Values from experiment

Measurements on Ca3(BO3)2 (takedaite, R-3c, hexagonal axes, Z = 6) yield a unit cell volume of 765.7 Å³.
By experiment, one obtains for Cu3Bi(SeO3)2O2I (orthorhombic Pmmn, Pmmn, Z = 2, 300 K, diffraction) a unit cell volume of 463 Å³.
By experiment, one obtains for EuNi2Ge2 (ThCr2Si2-type tetragonal, I4/mmm, 10 atoms per cell, 300 K, quoted from earlier experiment) a unit cell volume of 174.3 Å³.
By experiment, one obtains for NbB2 (P6/mmm, Z = 1, powder, 300 K, X-ray diffraction) a unit cell volume of 27.37 Å³.
Measurements on SbTeSe2F6 (P212121, Z = 8, diffraction) yield a unit cell volume of 1672 Å³.
Measurements on CdAl2S4 (thiogallate, I-4, 14 atoms per cell) yield a unit cell volume of 319.5 Å³.
Measurements on CuSbS2 (Pnma, 16 atoms per cell, diffraction) yield a unit cell volume of 330.6 Å³.
Measurements on C9H10N4O (P-1, 48 atoms per cell, 293 K, diffraction) yield a unit cell volume of 487.2 Å³.
Measurements on Tl2SiF6 (Fm-3m, 36 atoms per cell, 298 K, X-ray powder diffraction) yield a unit cell volume of 629 Å³.
Measurements on Mg2TiO4 (spinel, Fd-3m, 56 atoms per cell, high-temperature form synthesized at 973 K) yield a unit cell volume of 600.7 Å³.
Measurements on CuBiSCl2 (Cmcm, Z = 4, diffraction) yield a unit cell volume of 436.3 Å³.
Measurements on NpBe13 (NaZn13 type, Fm-3c, 112 atoms per cell, polycrystal, X-ray diffraction) yield a unit cell volume of 1078 Å³.
Measurements on SrCu9Si4 (I4/mcm, 56 atoms per cell, diffraction) yield a unit cell volume of 771.7 Å³.
Measurements on KNbO3 (cubic perovskite, Pm-3m, 5 atoms per cell) yield a unit cell volume of 64.87 Å³.
By experiment, one obtains for ZrPtGe (Pnma, 12 atoms per cell, powder XRD) a unit cell volume of 202.9 Å³.
Measurements on Sc2VIr5B2 (Ti3Co5B2 type, P4/mbm, 20 atoms per cell, 298 K) yield a unit cell volume of 268.9 Å³.